{"formula": "RbSr(CO3)F", "sg": "P-6m2", "xc": "DFT-HSE06", "calculated minimum direct band gap [eV]": 6.00}
{"formula": "Ca2PbSnTe4", "sg": "P4/mmm, tetragonal", "xc": "DFT-HSE06", "calculated minimum direct band gap [eV]": 0.75}
{"formula": "C6H4BrNO3", "sg": "P2_1/c, monoclinic", "xc": "DFT-HSE06", "calculated minimum direct band gap [eV]": 2.26, "calculated fundamental gap including spin–orbit effects [eV]": 2.26}
{"formula": "strontium orthostannate (Sr2SnO4)", "sg": "P4_2/ncm, tetragonal", "xc": "DFT-HSE06", "calculated minimum direct band gap [eV]": 4.57, "calculated fundamental gap including spin–orbit effects [eV]": 4.57, "calculated lowest direct bandgap including spin-orbit interaction [eV]": 4.57, "expt.": "Sr2SnO4 (Cmce): optical gap 4.6 eV (roughly, at an unstated temperature, by optical absorption)"}
{"formula": "PbBiSbO6", "sg": "P-31c, trigonal", "xc": "DFT-HSE06", "calculated minimum direct band gap [eV]": 2.87, "calculated fundamental gap including spin–orbit effects [eV]": 2.24, "calculated lowest direct bandgap including spin-orbit interaction [eV]": 2.70}
{"formula": "yttrium gallium garnet (Y3Ga5O12)", "xc": "r2SCAN0", "calculated minimum direct band gap [eV]": 6.67, "density ρ [g cm⁻³]": 5.89, "energy relative to competing phases [meV atom⁻¹]": -49, "expt.": "optical gap 5.5 eV (295 K, absorption onset), density 5.79 g/cm³ (single crystal)"}
{"formula": "LiTlMoF6", "sg": "C2, monoclinic", "xc": "DFT-HSE06", "calculated minimum direct band gap [eV]": 2.32}
{"formula": "MgCd2PuO6", "sg": "R3", "xc": "DFT-HSE06", "calculated minimum direct band gap [eV]": 2.70}
{"formula": "ordered Rb2KSb0.5As0.5", "sg": "P-6m2, hexagonal", "xc": "DFT-HSE06", "calculated minimum direct band gap [eV]": 0.74, "calculated fundamental gap including spin–orbit effects [eV]": 0.59, "calculated lowest direct bandgap including spin-orbit interaction [eV]": 0.61}
{"formula": "C8H11N5O4", "sg": "P-1, triclinic", "xc": "DFT-HSE06", "calculated minimum direct band gap [eV]": 4.60, "calculated fundamental gap including spin–orbit effects [eV]": 4.58}
{"formula": "La6FeSn2S14", "sg": "P3, trigonal", "xc": "DFT-HSE06", "calculated minimum direct band gap [eV]": 2.83, "calculated fundamental gap including spin–orbit effects [eV]": 2.63}
{"formula": "HgIn2O4", "sg": "Fd-3m, cubic", "xc": "DFT-HSE06", "calculated minimum direct band gap [eV]": 1.73, "calculated fundamental gap including spin–orbit effects [eV]": 1.60}
{"formula": "In4Sb2S9", "sg": "P-3c1, trigonal", "xc": "DFT-HSE06", "calculated minimum direct band gap [eV]": 1.54, "calculated fundamental gap including spin–orbit effects [eV]": 1.42, "calculated lowest direct bandgap including spin-orbit interaction [eV]": 1.52}
{"formula": "CdIn2GeP4", "sg": "I-42m, tetragonal", "xc": "HSE06+D3", "calculated minimum direct band gap [eV]": 1.77, "calculated fundamental gap including spin–orbit effects [eV]": 1.75, "density ρ [g cm⁻³]": 4.82, "energy relative to competing phases [meV atom⁻¹]": 5}
{"formula": "ZrGeTe4", "sg": "Cmc2_1, orthorhombic", "xc": "DFT-HSE06", "calculated minimum direct band gap [eV]": 0.86}
{"formula": "C3H8N10O4", "sg": "P-1, triclinic", "xc": "DFT-HSE06", "calculated minimum direct band gap [eV]": 3.09, "calculated fundamental gap including spin–orbit effects [eV]": 3.05}
{"formula": "Na2CuF5", "sg": "Imm2, orthorhombic", "xc": "DFT-r2SCAN", "calculated minimum direct band gap [eV]": 1.28}
{"formula": "NaLi3TiTeSe3", "sg": "P21", "xc": "DFT-HSE06", "calculated minimum direct band gap [eV]": 2.84, "calculated fundamental gap including spin–orbit effects [eV]": 2.62}
{"formula": "CeHf3O8", "sg": "P-1, triclinic", "xc": "DFT-HSE06", "calculated minimum direct band gap [eV]": 4.08, "calculated fundamental gap including spin–orbit effects [eV]": 3.97, "density ρ [g cm⁻³]": 9.10, "energy relative to competing phases [meV atom⁻¹]": 53}
{"formula": "Rb2PmBiS4", "sg": "P2/m, monoclinic", "xc": "DFT-HSE06", "remark": "4f levels left out", "calculated minimum direct band gap [eV]": 2.92}
{"formula": "Cd2GeI6", "sg": "R-3m, rhombohedral", "xc": "DFT-HSE06", "calculated minimum direct band gap [eV]": 2.99, "calculated fundamental gap including spin–orbit effects [eV]": 2.57, "calculated lowest direct bandgap including spin-orbit interaction [eV]": 2.76}
{"formula": "CsLiAgCl3", "sg": "Cmcm, orthorhombic", "xc": "DFT-HSE06", "calculated minimum direct band gap [eV]": 4.28, "calculated fundamental gap including spin–orbit effects [eV]": 4.26}
{"formula": "AgScP2Se6", "sg": "P-31c, trigonal", "xc": "DFT-HSE06", "calculated minimum direct band gap [eV]": 2.49}
{"formula": "BaTaF7", "sg": "P21/m", "xc": "DFT-r2SCAN", "calculated minimum direct band gap [eV]": 6.45, "calculated fundamental gap including spin–orbit effects [eV]": 6.35}
{"formula": "Cd3Ga2Te2O12", "sg": "I4_1/acd, tetragonal", "xc": "DFT-HSE06", "calculated minimum direct band gap [eV]": 2.92}
{"formula": "CaN2Br2", "sg": "C2/m, monoclinic", "xc": "r2SCAN+rVV10", "calculated minimum direct band gap [eV]": 5.78}
{"formula": "Ca2ZrO4", "sg": "P4_122, tetragonal", "xc": "DFT-HSE06", "calculated minimum direct band gap [eV]": 5.81}
{"formula": "BaCd2As2", "sg": "I4/mmm", "xc": "DFT-HSE06", "calculated minimum direct band gap [eV]": 0.70, "expt.": "BaCd2As2 (P-3m1): band gap 0.73 eV (powder, photoluminescence)"}
{"formula": "ordered Hg0.4Cd0.4Zn0.2Te", "sg": "I-4m2, tetragonal", "xc": "r2SCAN+rVV10", "calculated minimum direct band gap [eV]": 0.44}
{"formula": "Rb3Sm2YTe6", "sg": "C2/m, monoclinic", "xc": "DFT-HSE06", "remark": "4f levels left out", "calculated minimum direct band gap [eV]": 2.55}
{"formula": "LiCd2GaO4", "sg": "I-4", "xc": "DFT-HSE06", "calculated minimum direct band gap [eV]": 2.54, "calculated fundamental gap including spin–orbit effects [eV]": 2.54}
{"formula": "RbH2AsO4", "sg": "Fdd2, orthorhombic", "xc": "DFT-HSE06", "calculated minimum direct band gap [eV]": 6.05, "calculated fundamental gap including spin–orbit effects [eV]": 6.06}